Simulation summary

crystal  symmetry  case  functional  remark  result  measured
rhombohedral LaGaO3  R-3c  La on Ga's site, in the growth that favours it most  r²SCAN with HSE06 band edges  -  formation energy with Fermi level in mid gap 4.17 eV  -
full-Heusler GeRu2Ti  -  double counting: fixed, bands: pbesol, kelvin: 600  PBEsol+DMFT at 600 K with a fixed double counting, paramagnetic  -  paramagnet's gap by DMFT 0.0 eV; paramagnet's largest lasting local moment along one axis by DMFT 0.04 μB; largest instantaneous local moment along one axis by DMFT 1.50 μB  -
Gd3Y13O24  C2  -  r2SCAN  -  electron mass (at 9° from a) 0.62 m_e; electron mass (at 9° from the normal to the ab plane) 0.63 m_e; electron mass (along b) 0.64 m_e  -
FrSeH  I4/m  -  r²SCAN+rVV10  -  mean Bader basin volume (Fr) 41.3 Å³; mean Bader basin volume (H) 7.0 Å³; mean Bader basin volume (Se) 39.3 Å³  -
C10H2N4O8Pb3  No. 15  -  r²SCAN+rVV10  -  elastic constant (C44) 17.8 GPa; elastic constant (C55) 20.6 GPa; elastic constant (C66) 14.2 GPa; elastic constant (C15) -3.7 GPa; elastic constant (C25) 2.8 GPa; elastic constant (C35) -16.2 GPa  -
K2Zn3(SeO3)4  C2/c  -  r2SCAN  -  bulk over shear modulus 2.46; longitudinal sound speed 3.55 km/s; transverse sound speed 1.83 km/s; mean sound speed 2.04 km/s; Debye temperature 241 K; minimum lattice thermal conductivity 0.63 W/(m K)  -
S4SbSc6  No. 63  -  r2SCAN  -  wavelength (dip in reflectance) 410 nm; reflectance (dip in reflectance) 20 %  -
ordered Sc2GeBr1.5Cl0.5  No. 8  -  r²SCAN+D3(BJ)  -  density 4.131 g/cm³; mean distance to the nearest neighbour 2.701 Å; lattice constant a 20.12 Å; lattice constant b 3.832 Å; lattice constant c 6.626 Å; β of the conventional cell 109.2 °  -
BiO8PuY2  No. 65  -  r2SCAN  -  hole mass (along a) 0.30 m_e; hole mass (along c) 1.4 m_e  -
Mn5Ru6V  No. 65  -  r2SCAN  -  elastic constant (C44) 148 GPa; elastic constant (C55) 148 GPa; elastic constant (C66) 76.3 GPa  -
Ag3Sn  No. 225  -  r2SCAN  -  states at the Fermi level 0.22 per eV per atom  -
NbO2 (niobium(IV) oxide)  No. 141  +3% isotropic strain within the (001) plane  r2SCAN  -  strain normal to the (001) plane -0.982 %  -
SrCoSi  P4/nmm  neutral N interstitial, 24-atom cell, from the pure elements  r²SCAN-L  doubtful: it includes the strain energy of another functional's geometry  formation energy -1.62 eV  -
GeS3SeZr  No. 36  -  r²SCAN+rVV10  -  electrons per atom (filled shells, Zr 4d) 2.8; electrons per atom (filled shells, Ge 4s) 1.5; band centre from the valence band top (filled shells, Ge 4s) -8.17 eV; electrons per atom (filled shells, Ge 4p) 2.2; electrons per atom (filled shells, Se 4p) 4.5; band centre from the valence band top (filled shells, Se 4p) -2.70 eV  -
ZnVO3  Cmcm  (010) surface, 5.1 Å film  PBEsol+U+SOC  -  largest spin moment on one atom 1.063 μB; largest orbital moment on one atom, in size 0.009 μB  -
(001)-oriented Ba2HgS3 surface  No. 62  terminated by Hg over S, from the bulk band edges  HSE06  -  surface ionization energy 6.06 eV  -
Cd4O5Sr  No. 87  -  r2SCAN  -  electron effective mass 0.22 m_e  -
P-4m2 InGaAs2(100) [zincblende (110)] on I-42d CdSnAs2(110)  -  -  r²SCAN+rVV10  -  work of separation 1.44 J/m²; shortest distance across 2.43 Å; interface dipole 0.13 eV  -
RbTl2SbO4  Cm  -  r2SCAN  -  calculated least direct gap with spin-orbit coupling 2.63 eV  -
Cu2S5Sr2Th  No. 12  -  r2SCAN  -  shear modulus 27 GPa; Young's modulus 69 GPa  -
FLa4P3  No. 65  -  r²SCAN+rVV10  -  colour CIELAB (L*) 57; colour CIELAB (a*) -5; colour CIELAB (b*) -2; colour CIELAB (C*) 6  -
BaBeLa2O5  No. 14  -  r2SCAN  -  electron density of states mass 3.1 m_e; effective density of conduction states at 300 K 1.4e+20 per cm³; distance to the next conduction band 0.00 eV; hole mass 2.5 m_e; hole density of states mass 2.6 m_e; effective density of valence states at 300 K 1e+20 per cm³  -
cubic gallium monophosphide  -  -  HSE06+D3  -  volume 19.7 Å³/atom  volume 20.24 Å³/atom (diffraction)
Au2In4Yb  No. 11  -  r2SCAN  -  plasma frequency 4.25 eV; rms Fermi velocity 6.68 ×10⁵ m/s; resistivity times mean free path 19.2 ×10⁻¹⁶ Ω m²; lowest plasma frequency 3.39 eV; highest plasma frequency 5.20 eV; resistivity times mean free path along best axis 12.6 ×10⁻¹⁶ Ω m²  -